DFT results

Q: What does phonons alone in r²SCAN, at 300 K give for hexagonal LiHg3 (P63/mmc)?
A: The electron λ_mfp (300 K, r2SCAN) is 4.8 nm.

Task: estimate the optB86b-vdW result for hexagonal Ta3V7Ge6 (P-62m) (+3% isotropic strain within the (10-10) plane).
Answer: near-Fermi-level density of states (DOS, window half-width ≈ 0.4 eV) 0.760 states/eV per atom

Q: What does PBE give for cubic Ta3Au (Fm-3m) (remark: doubtful: it includes the strain energy of another functional's geometry)?
A: The enthalpy of mixing ΔH_mix with respect to pure Im-3m tantalum and Im-3m gold is 87.17 meV per atom.

Q: What does r2SCAN give for orthorhombic La5ThAl2 (Amm2)?
A: The cell volume per atom is 30.5 A^3/atom.

Task: estimate the r²SCAN+rVV10 result for ZrSb (Cmcm).
Answer: density 7.52 g/cm^3, energy above the convex hull of competing phases -43 meV per atom, cohesive energy of the solid 5.23 eV/atom and N(EF) 0.64 per eV per atom

Task: estimate the r²SCAN+rVV10 result for monoclinic Tl2Te3 (dithallium tritelluride) (C2/c) (gap: own, wavelength: 589, thickness: 500).
Answer: birefringence value (Δn) at λ = 589 nm 1.082

Q: What does HSE06@PBE give for tetragonal BGaP2 (P-4m2)?
A: The calculated smallest direct gap is 1.423 eV.

Q: What does r²SCAN+rVV10 give for K4ZnP2 (R-3m)?
A: The ΔHf is -0.52 eV/atom.

Task: estimate the PBEsol result for silver subfluoride (Ag2F) (P-3m1) (+2% uniaxial strain along [1-100]) (remark: without LO-TO splitting).
Answer: highest phonon wavenumber at q = 0 (without LO–TO splitting) 254 1/cm

Q: What does PBE give for rock-salt yttrium antimonide (remark: doubtful)?
A: The near-Fermi-level density of states (DOS, window half-width ≈ 0.4 eV) is 0.144 states/eV per atom.

Experimentally, BeF2 (amorphous) has a refractive index of 1.275 (at 589 nm).
Q: What does HSE06, on the structure from r²SCAN+rVV10, of the electrons alone, at long wavelengths give for hexagonal BeF2 (beryllium fluoride) (P63mc)?
A: The index of refraction calculated with HSE06 is 1.240 and the HSE06-calculated refractive-index anisotropy Δn is 0.008.

Task: estimate the optB86b-vdW result for rhombohedral Rb2Ba2As (R-3m).
Answer: density 2.80 g/cm^3, energy above the convex hull of competing phases 62 meV per atom and N(EF) 0.80 per eV per atom

Task: estimate the r²SCAN+rVV10 result for tetragonal CaCd2ZnPo4 (I-42m).
Answer: net magnetic moment μ 0.00 μB per atom

Q: What does PBE0@PBE give for the monoclinic GaAl3As3Sb(010) surface (Cm) (film thickness 10.2 Å)?
A: The calculated electronic band gap is 1.84 eV.

As measured, BaTiO3 (P4mm) has a thermal conductivity of 5.5 W/(m K) (in the basal plane, 300 K, steady state).
Task: estimate the PBEsol result for rhombohedral barium titanate (R3m).
Answer: lowest ω_opt(Γ) (< 0 if imaginary) 163.4 1/cm and κ_lat ⊥ c at 300 K 5.688 W/m-K

Q: What does PET-OMAD-S (machine-learned potential) give for CdZnSeTe (P3m1)?
A: The lowest ω_opt(Γ) (< 0 if imaginary) is 34.34 1/cm.